Simulation summary

r2SCAN+rVV10 run on Ta2N(10-10) on top of GaPO4(10-10) finished: shortest nearest-neighbor distance across the interface = 2.15 Å
r2SCAN+rVV10 run on Ru2Ag3As5 (Pnma) finished: crystal density = 8.29 g/cm3, energy above the convex hull of competing phases = 292 meV atom⁻¹, cohesive energy (E_coh) = 3.81 eV atom⁻¹, total density of states (TDOS) at EF = 0.41 per eV per atom
DFT (r2SCAN) run on Ag2ZnSnS4 (I-4) finished: sulfur electric field gradient (Vzz) = 11.3 ×10²¹ V/m², S quadrupolar asymmetry parameter ηQ = 0.40, S quadrupolar coupling constant CQ (absolute value) = 18.9 MHz, highest pure quadrupole resonance frequency of sulfur = 9.70 MHz
DFT (r2SCAN) run on Al2Au2Pd3 (C2/m) finished: ħω_p = 6.15 eV, RMS Fermi velocity = 8.56 ×10⁵ m/s, ρλ = 11.4 ×10⁻¹⁶ Ω m², smallest intraband plasma frequency = 5.21 eV, largest principal plasma frequency = 6.66 eV, resistivity–mean free path product along the best axis = 9.62 ×10⁻¹⁶ Ω m²
HSE06, with r2SCAN's spin-orbit correction run on Mo2ScKO8 (P-3m1) finished: calculated bandgap of the photodiode absorber = 5.17 eV
r2SCAN+U run on AlCrV2O8 (P-1) finished: energy change from FM to the most stable non-FM ordering = -1 meV per magnetic atom
r2SCAN+DMFT at 600 K with a fixed double counting run on Ga6Ni4Y (P-6m2) finished: share of the density of states projected onto magnetic ions at the poorer gap edge in dynamical mean-field theory (0 if there is no gap or a wide band sets it) = 0.00 %
r2SCAN+U run on MnK3O3 (P2_1/c) finished: electron band mass = 2.60 m_0
DFT (r2SCAN) run on AuRh3Y2 (R-3m) finished: average net Bader charge per Y atom = 1.67 e, average net Bader charge per Rh atom = -0.79 e, average net Bader charge per Au atom = -0.97 e
DFT (r2SCAN) run on Pd4Ca2Sb3As (P-4m2) finished: total DOS at the Fermi energy calculated with SOC = 0.40 per eV per atom
r2SCAN+rVV10 run on MoSbOF9 (P21/c) finished: maximum phonon frequency = 1097 cm-1, frequency of the highest longitudinal optical (LO) mode at the Γ point = 1097 cm-1, average phonon frequency = 327 cm-1, Debye characteristic temperature from the first moment of the phonon spectrum = 627 K, maximum phonon gap = 306 cm-1, phonon zero-point energy EZP = 60.8 meV atom⁻¹
DFT (r2SCAN) run on Sc2SbTe(11-20) surface (R3m), 4.0 Å film finished: density of states N(E) averaged over approximately EF ± 0.2 eV = 0.928 states/eV per atom
hybrid DFT (HSE06) run on HgLiCsTe2 (I-4m2) finished: calculated bandgap energy = 1.50 eV
DFT (r2SCAN) run on Al3ScN4 (P3m1), -0.5% biaxial strain in the (0001) plane (remark: without LO-TO splitting) finished: highest-frequency Γ mode without LO–TO splitting = 830 cm-1
PBEsol+D3(BJ) run on Zn4Te3O (P-43m) (remark: doubtful) finished: density of states N(E) averaged over approximately EF ± 0.2 eV = 0.260 states/eV per atom
PET-MAD-S 1.6 (machine-learned potential) run on Al3AgCu2Y3 (P-6) finished: vt (polycrystal) = 2.919 km s⁻¹, Debye temperature ΘD from the average sound velocity = 356.1 K
DFT (PBEsol) run on Ti3TaSb2P2 (P3m1) finished: softest optical mode frequency at q = 0 (negative if unstable) = 94.52 cm-1
HSE06+D3(BJ) run on MgTe (R-3m) finished: calculated minimum direct band gap = 2.975 eV; vs expt.: MgTe (F-43m): band gap = 3.5 eV (quoted in the Experimental column of Table 1)
DFT (r2SCAN) run on ZnTlAsO4 (P2_1) finished: mean atomic volume = 16.1 A^3/atom
DFT (r2SCAN) run on Hf5Th3Ca2N10(100) surface (C2/m) finished: workfunction = 1.59 eV
DFT-LDA run on LuAsSb (P4/nmm) (remark: doubtful) finished: density of states N(E) averaged over approximately EF ± 0.2 eV = 0.594 states/eV per atom
LDA+U run on Co4MnY (F-43m) finished: mean atomic volume = 12.6 A^3/atom
r2SCAN+rVV10 run on CaLiI3 (P2_1/m) finished: elastic constant C44 = 9.6 GPa, elastic constant C55 = 3.5 GPa, elastic constant C66 = 6.2 GPa, elastic constant C15 = -4.7 GPa, elastic constant C25 = -1.0 GPa, elastic constant C35 = 0.7 GPa
r2SCAN+rVV10 run on CuTl2LiSiTe4 (Ima2), no spin finished: crystal density = 6.40 g/cm3, cohesive energy (E_coh) = 3.14 eV atom⁻¹